Calculated properties

DFT-r2SCAN gives Ga3Cu8La3 in C2/m a number of electrons in occupied 5d states per La atom of 2.4, a lanthanum 5d band centre (filled states only, Fermi level at zero) of -2.50 eV, a number of electrons in occupied 4f states per La atom of 0.2, a lanthanum 4f band centre (filled states only, Fermi level at zero) of -1.95 eV, a number of electrons in occupied 3d states per Cu atom of 9.7 and a copper 3d band centre (filled states only, Fermi level at zero) of -3.23 eV.
DFT-r2SCAN predicts that PtY2Ge2 in C2/m has a calculated band-gap energy (incl. SOC) of 0.00 eV.
DFT-PBEsol gives the (110) face of SnHgCa2 in Fm-3m (slab thickness = 8.0 Å) (remark: doubtful) a work function of 3.54 eV.
DFT-r2SCAN predicts that CdNaPO4 in Pnma (T/K = 300) has a lattice contribution to the thermal conductivity parallel to a of 2.2 W/m·K, a κ_lat (b axis) of 3.3 W/m·K and a phonon thermal conductivity parallel to c of 2.7 W/m·K.
SOGGA predicts that Zn substituting for In (site 1 of 2) in In2Al4N5As in P3m1 (1 in 6) has a calculated HOMO-LUMO gap of 0.000 eV.
DFT-r2SCAN gives In3Ni2Y in P6/mmm a mean Bader atomic volume of yttrium of 18.2 Å³, a mean Bader atomic volume of nickel of 16.6 Å³ and a mean Bader atomic volume of indium of 21.8 Å³.
r²SCAN+U gives v_F^× in VNiF6 in P-1 (under F-rich conditions, 2i site with fractional coordinates 0.48, 0.38, 0.25) a net magnetic moment change Δμ of 1 μB.
r²SCAN+rVV10 gives rhombohedral graphite (C) in R-3m a ratio of absorption cross-section to particle volume for a small sphere suspended in water at wavelengths of 400 to 700 nm of 10 μm²/μm³ and a ratio of absorption cross-section to particle volume for a small sphere suspended in water at wavelengths of 700 to 1350 nm of 5.8 μm²/μm³.
When W3Y2O12 (Pbcn) is measured, the formation enthalpy is -4740 kJ/mol. r²SCAN0 gives W3Y2O12 in C2/c an E_form of -2.79 eV per atom.
DFT-PBEsol predicts that RbScTeSe in P1 (remark: doubtful) has a CBM effective mass of 0.62 m₀.
Experimentally, UAu2Si2 (tetragonal ThCr2Si2 type, I4/mmm) has an ordered moment of 0.9 μB (single crystal, for U, 2 K, single-crystal neutron diffraction with bulk magnetization). LDA (VWN) predicts that UAu2Si2 in P4/nmm (remark: not the ground state) has an electronic DOS in a window of about ±0.2 eV centered on the Fermi energy of 2.151 states/eV per atom, a spin polarisation in the vicinity of the Fermi level of 84.26 % and a largest atomic spin magnetic moment of 2.231 μB.
r²SCAN+rVV10 predicts that ordered GeSe0.25S0.75 in P-1 has an elastic tensor component C44 of 20.4 GPa, an elastic tensor component C55 of 19.9 GPa, an elastic tensor component C66 of 17.1 GPa, an elastic tensor component C14 of -0.2 GPa, an elastic tensor component C15 of -0.5 GPa and an elastic tensor component C16 of 19.2 GPa.
DFT-r2SCAN predicts that Y2CSe in R-3m has a Pugh's ductility index (B/G) of 1.41, a longitudinal elastic wave velocity (vl) of 6.03 km s⁻¹, a shear-wave speed cs of 3.64 km s⁻¹, an average speed of sound of 4.03 km s⁻¹, a TD of 440 K and a κ_min of 1.0 W/m·K.
r²SCAN+rVV10 with HSE06 band edges gives Ia-3 Y2O3(110) deposited on P63/mmc InSe(0001) a valence band lineup (film measured from the substrate) of -0.60 eV and a conduction band lineup (film measured from the substrate) of 3.95 eV.
r²SCAN+U predicts that Fe2Ca3O7 in Cmc21 has a calcium 3d density of states at the Fermi energy per eV per calcium atom of 0.007, an iron 3d density of states at the Fermi energy per eV per iron atom of 0.13 and an oxygen 2p density of states at the Fermi energy per eV per oxygen atom of 0.12.
r²SCAN+rVV10 predicts that La4GaTe2Se in P2/m has a bare conduction-electron plasma energy Ep of 2.83 eV, a lowest of the three principal unscreened plasma energies of 2.66 eV, a position of the lowest plasmon resonance of 10.95 eV, a total solar absorptance of an opaque surface of 61 %, a visible light transmittance of a 10 nm film of 55 % and a width of the hyperbolic frequency range of 0.00 eV.